Calculated properties

According to r²SCAN, ZrRhPdCu intermetallic (Pmmm, orthorhombic) has a cell parameter a of 3.674 Å, a cell length b of 3.934 Å, a lattice constant c of 4.177 Å, a density ρ of 10.01 g/cm³ and an average nearest-neighbor distance ⟨dNN⟩ of 2.692 Å.
According to optB86b-vdW, CsBi₃Se₅ (cesium bismuth selenide) (Pnma, orthorhombic) has a cell parameter a of 22.550 Å, a cell length b of 4.162 Å and a lattice constant c of 12.455 Å. Measurements on it find a = 22.74, b = 4.171, c = 12.472 Å (293 K, diffraction, on the paper's own axes).
At the HSE06 level, CsOsF₆ (cesium osmium fluoride) (R3̄m, rhombohedral) (-0.5% uniaxial strain parallel to [11̄00]) shows a cell parameter a of 8.096 Å, a lattice constant c of 8.223 Å, a density ρ of 4.649 g/cm³, an average nearest-neighbor distance ⟨dNN⟩ of 2.049 Å, a shortest Os–neighbor distance in the first coordination shell of 1.892 Å and a first-shell Os bond distance (max.) of 1.893 Å.
According to r2SCAN0, AsS₂Tl (P2₁/c, monoclinic) has a cell parameter a of 6.234 Å, a cell length b of 11.428 Å, a lattice constant c of 12.637 Å and a β angle of 104.49 degrees.
According to PBE, tetragonal AgInS₂ has a cell parameter a of 5.925 Å and a lattice constant c of 11.503 Å. In the lab, it shows a = 5.828, c = 11.19 Å (chalcopyrite, 298 K, low-temperature form).
At the r²SCAN level, a substitutional lead impurity at the germanium site in Sc₃NiGa₃Ge₂ (scandium nickel gallium germanide) (P31m, trigonal) (substituted fraction x = 1/6) shows a cell parameter a of 6.733 Å, a lattice constant c of 3.962 Å, a mean dopant-site bond length (CN = 9) of 2.887 Å and a per-atom volume change ΔV/V0 of 3.042 %.
According to r²SCAN, Ga₃InP₃Sb (Pmm2, orthorhombic) has a cell parameter a of 4.020 Å, a cell length b of 8.165 Å and a lattice constant c of 5.705 Å.
According to PBEsol, La₂CrMoO₈ (lanthanum chromium molybdenum oxide) (C2, monoclinic) (+1% uniaxial strain parallel to [001]) has a cell parameter a of 7.269 Å, a cell length b of 11.60 Å, a lattice constant c of 5.143 Å, a density ρ of 5.755 g/cm³, an average nearest-neighbor distance ⟨dNN⟩ of 1.890 Å and a shortest Mo–neighbor distance in the first coordination shell of 1.784 Å.
According to BEEF-vdW, franklinite (Fe₂O₄Zn) has a cell parameter a of 8.547 Å. In the lab, Fe2O4Zn (Fd-3m) shows a = 8.4 Å (spinel, 293 K).
According to r²SCAN, a substitutional gallium impurity at the indium site (site 2 of 5) in AlIn₅PSb₅ (P1, triclinic) (substituted fraction x = 1/20) has a cell parameter a of 4.497 Å, a cell length b of 9.001 Å, a lattice constant c of 10.06 Å, a mean dopant-site bond length (CN = 4) of 2.602 Å and a per-atom volume change ΔV/V0 of -0.820 %.
According to r²SCAN, MgBi₂O₆ (magnesium bismuth oxide) (P4₂/mnm, tetragonal) has a cell parameter a of 4.846 Å, a lattice constant c of 9.777 Å, a density ρ of 7.785 g/cm³, an average nearest-neighbor distance ⟨dNN⟩ of 2.085 Å, a shortest Bi–neighbor distance in the first coordination shell of 2.105 Å and a first-shell Bi bond distance (max.) of 2.119 Å. In the lab, it shows a = 4.826, c = 9.719 Å (powder).
According to HSE06, chalcopyrite As₂SnZn has a cell parameter a of 5.885 Å, a lattice constant c of 11.79 Å, a density ρ of 5.433 g/cm³, an average nearest-neighbor distance ⟨dNN⟩ of 2.518 Å, a shortest As–neighbor distance in the first coordination shell of 2.485 Å and a first-shell As bond distance (max.) of 2.618 Å. In experiments on As2SnZn (I-42d), a = 5.851, c = 11.704 Å (chalcopyrite, 298 K) and the density is 5.53 g/cm³ (298 K, pycnometry).
At the PBE0 level, Cs₂AgVS₄ (cesium silver vanadium sulfide) (Fddd, orthorhombic) shows a cell parameter a of 5.885 Å, a cell length b of 14.221 Å and a lattice constant c of 24.613 Å. As measured, Cs2AgVS4 (Fddd) has a = 5.846, b = 13.943, c = 24.241 Å (on the paper's own axes).
According to r²SCAN, Ta₂Ir₅RuGe₄ (tantalum iridium ruthenium germanide) (I4/mmm, tetragonal) has a cell parameter a of 4.110 Å, a lattice constant c of 20.77 Å, a density ρ of 16.23 g/cm³, an average nearest-neighbor distance ⟨dNN⟩ of 2.629 Å, a shortest Ir–neighbor distance in the first coordination shell of 2.570 Å and a first-shell Ir bond distance (max.) of 3.169 Å.
According to PBEsol, Hf substituting for Nb in Nb2Mn3Al (P63/mmc) (1 in 12) has a cell parameter a of 4.824 Å, a lattice constant c of 7.984 Å, a mean dopant-site bond length (CN = 16) of 2.884 Å and a per-atom volume change ΔV/V0 of 0.467 %.
At the r²SCAN level, LaAu₂CdGa₂ intermetallic (P3̄m1, trigonal) (-1.5% uniaxial strain parallel to [0001]) shows a cell parameter a of 4.489 Å, a lattice constant c of 7.207 Å, a density ρ of 10.36 g/cm³, an average nearest-neighbor distance ⟨dNN⟩ of 2.771 Å, a shortest La–neighbor distance in the first coordination shell of 3.270 Å and a first-shell La bond distance (max.) of 3.604 Å.
According to r²SCAN, AuNi₂InSn₄ intermetallic (P3̄m1, trigonal) has a cell parameter a of 4.238 Å, a lattice constant c of 10.63 Å, a density ρ of 9.075 g/cm³, an average nearest-neighbor distance ⟨dNN⟩ of 2.642 Å, a shortest In–neighbor distance in the first coordination shell of 2.665 Å and a first-shell In bond distance (max.) of 2.665 Å.
According to r2SCAN+D3(BJ), an isolated sheet of STeW (bilayer, 180° twist, S on top of W) has a cell parameter a of 3.346 Å, an average nearest-neighbor distance ⟨dNN⟩ of 2.523 Å, a thickness excluding van der Waals radii of 10.03 Å and a spacing d between monolayer centers in the bilayer of 6.659 Å.
According to rev-vdW-DF2, S₂Se₂SnV (Pm, monoclinic) ((100) in-plane biaxial strain of +3%) has a cell parameter a of 5.568 Å, a cell length b of 3.632 Å, a lattice constant c of 6.673 Å, a density ρ of 4.820 g/cm³, an average nearest-neighbor distance ⟨dNN⟩ of 2.465 Å and a shortest Se–neighbor distance in the first coordination shell of 2.419 Å.
At the r²SCAN level, Zn₃GaO₄ (zinc gallium oxide) (I4̄2m, tetragonal) shows a cell parameter a of 4.598 Å, a lattice constant c of 9.177 Å, a density ρ of 5.647 g/cm³ and an average nearest-neighbor distance ⟨dNN⟩ of 1.945 Å.
According to revPBE+D3, Br₉Cs₃Sb₂ (P3̄m1, trigonal) has a cell parameter a of 7.961 Å and a lattice constant c of 9.803 Å. As measured, it has a = 7.902, c = 9.712 Å (layered vacancy-ordered perovskite, 300 K, powder XRD).
At the r²SCAN level, BaPd2Al5 (Immm) shows a cell parameter a of 4.205 Å, a cell length b of 7.345 Å, a lattice constant c of 10.27 Å, a density ρ of 5.081 g/cm³ and an average nearest-neighbor distance ⟨dNN⟩ of 2.603 Å.
At the PBEsol level, Ni₃Co₄Al intermetallic (P4/mmm, tetragonal) shows a cell parameter a of 3.447 Å, a lattice constant c of 7.189 Å, a density ρ of 8.529 g/cm³, an average nearest-neighbor distance ⟨dNN⟩ of 2.438 Å and a mean bond length at the Al site for 12-fold coordination of 2.499 Å.
At the HSE06+D3 level, green phase BaCuHo₂O₅ shows a cell parameter a of 11.980 Å, a cell length b of 5.578 Å and a lattice constant c of 7.018 Å. In experiments on BaCuHo2O5 (Pnma), a = 12.182, b = 5.663, c = 7.134 Å (diffraction, on the paper's own axes).